orthorhombic ordered Cs0.5Rb1.5IrClBr5 [Pmm2]
functional: GGA-PBEsol
volume per atom: 30.3 Å^3/atom

BaTe2 [I4/mcm], electrons
functional: r2SCAN + spin-orbit coupling
remark: The undoped crystal's own electrons and holes change the coefficient by 10 μV/K or more up to 10¹⁸ per cm³ at 600 K and up to 10¹⁹ at 900 K, and the second set's often at heavier doping and lower temperature too. Those values hang on the gap, and on giving electrons and holes the same relaxation time. r2SCAN usually makes a gap too narrow. HSE06 gives these bands a gap of 1.06 eV
S (900 K, doping 1e+18 cm⁻³): -157 μV K⁻¹
S (900 K, doping 1e+19 cm⁻³): -500 μV K⁻¹
S (900 K, doping 1e+20 cm⁻³): -354 μV K⁻¹
S (900 K, doping 1e+21 cm⁻³): -171 μV K⁻¹

orthorhombic Sr2Ag5Zn5 [Pmmm]
functional: r²SCAN
Sr 4d partial density of states at the Fermi level per eV per Sr atom: 0.71
Ag 4d partial density of states at the Fermi level per eV per Ag atom: 0.039
Zn 3d partial density of states at the Fermi level per eV per Zn atom: 0.006

Ti2Si2O7 [C2/m], on the lattice of Sc2Si2O7
functional: PBEsol+SOC
calculated band gap E_g: 0.00 eV

monoclinic Na2PbTcCl8 [P2/m]
functional: r2SCAN+rVV10
distance to the convex hull: 79 meV atom⁻¹
E_coh: 3.35 eV atom⁻¹
ρ_calc: 3.35 g/cc
SOC-corrected formation energy: -1.443 eV atom⁻¹

rhombohedral Mg2ZrSnO6 [R3], holes in the valence band
functional: HSE06 + spin-orbit coupling
highest power factor normalised by the relaxation time at 300 K: 30 ×10¹⁰ W/(m K² s)
highest power factor normalised by the relaxation time at 600 K: 32 ×10¹⁰ W/(m K² s)
highest power factor normalised by the relaxation time at 900 K: 32 ×10¹⁰ W/(m K² s)

Ba6Bi3O [Cmc21]
functional: r2SCAN+rVV10
fractional change in magnetic moment per fractional change in volume: -0.30
bulk modulus: 23.3 GPa

half-Heusler ScRhTe, conduction electrons
functional: HSE06 + spin-orbit coupling
S (900 K, doping 1e+18 cm⁻³): -532 μV K⁻¹
S (900 K, doping 1e+19 cm⁻³): -508 μV K⁻¹
S (900 K, doping 1e+20 cm⁻³): -314 μV K⁻¹
S (900 K, doping 1e+21 cm⁻³): -140 μV K⁻¹

orthorhombic Rb2LiPO4 [Cmc2_1]
functional: r²SCAN
volume per atom: 15.6 Å^3/atom
measured: volume = 15.45 Å³/atom (296 K, diffraction)

rutile-type silica
functional: r²SCAN
m_e* (DOS): 0.45 m_0
effective DOS N_c (T = 300 K): 7.6e+18 cm⁻³
energy offset of the second conduction band from the first: 1.11 eV
hole effective mass m_h*: 1.3 m_0
effective hole mass for density of states calculations: 1.3 m_0
effective valence band density of states (300 K): 3.7e+19 cm⁻³

hexagonal Ta6O13(TeO3)2 [P6_3/m]
functional: r2SCAN+rVV10
distance of closest approach between atoms of different layers: 2.67 Å

Mo2C contact to InAlAs2(001)
functional: r²SCAN
interfacial energy: 1.60 J/m^2

orthorhombic YVCo2Sb2 [Pmn2_1], 121Sb Mössbauer effect
functional: r²SCAN
average isomer shift relative to InSb: 2.53 mm/s

monoclinic CrSbSe3 (chromium antimony triselenide) [P2_1/m]
functional: r2SCAN+rVV10
m(Cr): 3.02 μB

cubic NbRhGe [F-43m]
functional: r2SCAN + spin-orbit coupling
remark: The undoped crystal's own electrons and holes change the coefficient by 10 μV/K or more up to 10¹⁹ per cm³ at 900 K, and the second set's often at heavier doping and lower temperature too. Those values hang on the gap, and on giving electrons and holes the same relaxation time. HSE06 gives these bands a gap of 1.33 eV
ratio of electrical conductivity to relaxation time at 600 K without doping: 0.0025 ×10¹⁸ per Ω m s
ratio of electrical conductivity to relaxation time at 900 K without doping: 0.089 ×10¹⁸ per Ω m s

orthorhombic GdAl [Cmcm], (001) surface, terminated by Gd2Al over Al
functional: r²SCAN
vacuum work function: 3.28 eV

monoclinic gallium oxide, Hf(Ga)–C(O) pair
functional: r²SCAN
metastable charge-state transition level (0/1+) referenced to the VBM: 2.39 eV
metastable charge-state transition level (1-/0) referenced to the VBM: 2.27 eV

Ta(110) [Im-3m]/Pb2ZrTiO6(110) [I4mm] [perovskite (100)] interface
functional: r2SCAN+rVV10
remark: this method failed a lab check: work of separation
ideal work of separation (W_sep): 2.28 J/m^2

cubic PtHg4 [Im-3m], conduction electrons
functional: HSE06 + spin-orbit coupling
S (600 K, doping 1e+18 cm⁻³): 33 μV K⁻¹
S (600 K, doping 1e+19 cm⁻³): 33 μV K⁻¹
S (600 K, doping 1e+20 cm⁻³): 33 μV K⁻¹
S (600 K, doping 1e+21 cm⁻³): 7 μV K⁻¹

orthorhombic ordered In0.8Al0.2As0.2Sb0.8 [Imm2], Sn(Sb) defect (site 2 of 4), substituted fraction x = 1/12
functional: PET-OMAD-S+D3(BJ) (machine-learned potential)
substitution energy: 0.64 eV

monoclinic Gd5Pd2O12 [C2/m]
functional: r²SCAN
plasma energy ħω_p: 0.85 eV
root-mean-square Fermi velocity: 0.87 ×10⁵ m/s
resistivity–mean free path product (ρλ): 63.2 ×10⁻¹⁶ Ω m²
plasma frequency along the direction where it is lowest: 0.44 eV
ħω_p (max): 1.26 eV
resistivity–mean free path product along the best axis: 30.4 ×10⁻¹⁶ Ω m²

MgBr2(0001) [P-3m1]/YOF(0001) [R-3m] interface, fit 2
functional: r2SCAN+rVV10
ideal work of separation (W_sep): 0.203 J/m^2
minimum interfacial distance: 3.06 Å
interface dipole barrier: -0.0303 eV

monoclinic Hf3TaS6Te2 [C2/m]
functional: optB88-vdW
formation energy: -1.48 eV atom⁻¹

hexagonal Y3RhPd2In3 [P-62m]
functional: r²SCAN
absorptive part of the interband relative permittivity at 0.5 eV: 53
absorptive part of the interband relative permittivity at 0.75 eV: 45
absorptive part of the interband relative permittivity at 1 eV: 35
absorptive part of the interband relative permittivity at 1.25 eV: 20
absorptive part of the interband relative permittivity at 1.5 eV: 14
absorptive part of the interband relative permittivity at 2 eV: 13